First-principles data

tetragonal cesium silver copper fluoride Cs₂AgCu₂F₇ (I4/mmm) by HSE -> largest unsigned sphere-projected magnetic moment among copper sites 0.83 μ_B
K2TlCeCl6 (P21/c) by HSE -> largest unsigned sphere-projected magnetic moment among cerium sites 0.98 μ_B
monoclinic strontium palladium iridium oxide Sr₃PdIrO₆ (C2/c) by HSE -> largest unsigned sphere-projected magnetic moment among iridium sites 0.51 μ_B
monoclinic calcium yttrium tantalum nitride Ca₃Y₂TaN₆ (C2/m) by HSE -> largest unsigned sphere-projected magnetic moment among nitrogen sites 0.17 μ_B
Rb3AgPb2F9 (P-3m1) by HSE -> largest unsigned sphere-projected magnetic moment among silver sites 0.31 μ_B
orthorhombic magnesium molybdenum oxide MgMo₂O₅ (Cmcm) by HSE -> largest unsigned sphere-projected magnetic moment among molybdenum sites 0.98 μ_B
tetragonal magnesium cobalt tin oxide Mg₃₀CoSnO₃₂ (P4/mmm) by HSE -> largest unsigned sphere-projected magnetic moment among cobalt sites 2.52 μ_B
Ba2YWO6 (C2/m) by HSE -> largest unsigned sphere-projected magnetic moment among tungsten sites 0.40 μ_B
tetragonal zinc manganese oxide ZnMn₂O₄ (I4₁/a) by HSE -> largest unsigned sphere-projected magnetic moment among manganese sites 3.32 μ_B
tetragonal iron germanide FeGe₂ (P4₂/mnm) by HSE -> largest unsigned sphere-projected magnetic moment among iron sites 1.56 μ_B [lab value: FeGe2 (tetragonal Al2Cu type, I4/mcm): ordered moment = 1.2 μB (for Fe)]
rhombohedral ZnCr₂GeO₆ (R3) by HSE -> largest unsigned sphere-projected magnetic moment among chromium sites 2.50 μ_B
monoclinic C₄H₆CuO₆ (P2₁/c) by HSE -> largest unsigned sphere-projected magnetic moment among copper sites 0.78 μ_B